{"compound": "β-Sn", "space_group": "I41/amd", "system": "+2.4% biaxial strain in the (001) plane, other dimensions held", "method": "PBEsol", "density of states within about 0.2 eV of the Fermi level [states/eV per atom]": 0.500, "mean Fermi velocity [10⁵ m/s]": 12.62, "Drude plasma energy (mean over directions) [eV]": 8.952, "Drude plasma energy (in the basal plane) [eV]": 9.240, "Drude plasma energy (along c) [eV]": 8.346, "resistivity times mean free path, ρλ (mean over directions) [10⁻¹⁶ Ω m²]": 8.391}
{"compound": "MnNb3O6", "space_group": "C2/m, #12", "method": "r2SCAN+U", "density [g/cm³]": 6.03}
{"compound": "K", "space_group": "Im-3m, #229", "system": "6 GPa", "experimental value": "K (bcc, Im-3m) at ambient pressure: bulk modulus 3.18 GPa", "method": "PET-OMAD-S (machine-learned potential)", "bulk modulus [GPa]": 20}
{"compound": "InGaZnO4", "space_group": "R3m", "system": "+2% uniaxial strain along [11-20]", "experimental value": "unstrained InGaZnO4 (R-3m): electron mass 0.2 m_e (Seebeck coefficient against carrier density)", "method": "AM05", "electron effective mass [m_e]": 0.18}
{"compound": "ScAl3C3", "space_group": "P63/mmc", "system": "Pb substituting for Al (4-fold site), 1 in 24", "method": "LDA", "remark": "doubtful: it includes the strain energy of another functional's geometry", "substitution energy [eV]": 4.03}
{"compound": "AlTaO4", "space_group": "I41md", "method": "r2SCAN", "electron effective mass [m_e]": 1.36}
{"compound": "Ti2Pd2In", "space_group": "P4/mbm, #127", "method": "r2SCAN", "bulk modulus [GPa]": 146}
{"compound": "MgHg2ZnS4", "space_group": "P2221, #17", "method": "at 0 K, r2SCAN", "largest clamped Pockels coefficient r [pm/V]": 9.52, "largest clamped n³r [pm/V]": 154.9, "clamped n³r over the permittivity along the field in the best direction [pm/V]": 11.07}
{"compound": "RbMnAs", "space_group": "P4/nmm, #129", "method": "PBE", "largest atomic moment [μB]": 3.43, "magnetisation [T]": 0.00, "size of the spin polarisation at Fermi level [%]": 0.0, "lead of parallel spins over the best other order [meV per magnetic atom]": -301}
{"compound": "Ba3Nb2Mo2O13", "space_group": "I4/mmm, #139", "method": "r2SCAN", "largest atomic moment [μB]": 0.29, "magnetisation [T]": 0.02, "size of the spin polarisation at Fermi level [%]": 27, "lead of parallel spins over the best other order [meV per magnetic atom]": -22}
{"compound": "beta-NaLiSO4", "space_group": "P31c, #159", "experimental value": "volume 11.83 Å³/atom (296 K, diffraction)", "method": "r2SCAN", "volume [Å³/atom]": 11.7}
{"compound": "hcp Mg", "system": "(0001) biaxial strain, ε = +1.5%", "method": "PBEsol", "density of states within about 0.2 eV of the Fermi level [states/eV per atom]": 0.434, "mean Fermi velocity [10⁵ m/s]": 9.254, "Drude plasma energy (mean over directions) [eV]": 7.675, "Drude plasma energy (in the basal plane) [eV]": 7.559, "Drude plasma energy (along c) [eV]": 7.901, "resistivity times mean free path, ρλ (mean over directions) [10⁻¹⁶ Ω m²]": 9.555}
{"compound": "L10 AuCu", "system": "3 GPa", "method": "PBEsol", "elastic Debye temperature [K]": 226.7}
{"compound": "Y2CuO2", "space_group": "I4/mmm, #139", "system": "substrate: SrTiO3(001)", "method": "r2SCAN", "strain at the best simple match to SrTiO3(001) [%]": 1.1, "strain at the best match to SrTiO3(001) that keeps its symmetry [%]": 1.1, "strain at the best simple match to SrTiO3(001) that keeps its symmetry [%]": 1.1, "smallest cell that fits SrTiO3(001) within 2% [Å²]": 15}
{"compound": "La2GaGe2", "space_group": "Immm, #71", "method": "r2SCAN", "calculated band gap [eV]": 0.00}
{"compound": "Tc5Si3", "space_group": "I4/mcm", "experimental value": "Tc5Si3 (phase not stated): density 8.968 g/cm³ (X-ray)", "method": "r2SCAN", "density [g/cm³]": 8.97, "energy above competing phases [meV/atom]": 24, "cohesive energy [eV/atom]": 6.09, "states at Fermi level [per eV per atom]": 0.82}
{"compound": "U3Ir3In3H2", "space_group": "P-62m", "method": "r2SCAN", "magnetic moment [μB/atom]": 0.00}
{"compound": "NaLaZr2O6", "space_group": "Imm2, #44", "system": "N at the O position (N_O) (site 2 of 3), on 1 of 18 sublattice sites", "method": "AM05", "remark": "doubtful: it includes the strain energy of another functional's geometry", "substitution energy [eV]": 5.17}
{"compound": "NiCuAl3", "space_group": "P3m1, #156", "method": "PBEsol", "volume [Å³/atom]": 13.9}
{"compound": "Bi2Si2O7", "space_group": "C2/m", "method": "HSE06", "calculated least direct gap [eV]": 3.56, "density [g/cm³]": 6.35, "energy above competing phases [meV/atom]": 60}
{"compound": "U2SiN4", "space_group": "I4/mmm, #139", "method": "r2SCAN", "largest atomic moment [μB]": 1.53, "size of the spin polarisation at Fermi level [%]": 79}
{"compound": "AgPS3", "space_group": "C2/m, #12", "method": "PBE", "density [g/cm³]": 3.07, "energy above competing phases [meV/atom]": 15, "cohesive energy [eV/atom]": 3.21}
{"compound": "KPb2SbTe4", "space_group": "R3m", "method": "r2SCAN", "electronic permittivity": 15.34}
{"compound": "Si2GeO6", "space_group": "C222, #21", "system": "(001) biaxial strain, ε = -1%", "method": "rigid-ion Morse (force field)", "energy relative to the unstrained cell [meV/atom]": 1.226, "mean in-plane stress, positive in tension [GPa]": -1.323}